Experimental results

- La (γ, bcc, Im-3m, 2 atoms per cell, above 865 C): conventional cell volume (lab-measured) 77.31 Å³, or 38.65 Å³ per atom
- Ba4OCl6 (P63mc, 22 atoms per cell, single crystal, X-ray diffraction): conventional cell volume (lab-measured) 644.8 Å³, or 29.31 Å³ per atom
- Pt3Zr (Ni3Ti type (D0_24), P63/mmc, Z = 4): conventional cell volume (lab-measured) 252.4 Å³, or 15.77 Å³ per atom
- NbSe2 (2H, P63/mmc, 6 atoms per cell): conventional cell volume (lab-measured) 129.1 Å³, or 21.51 Å³ per atom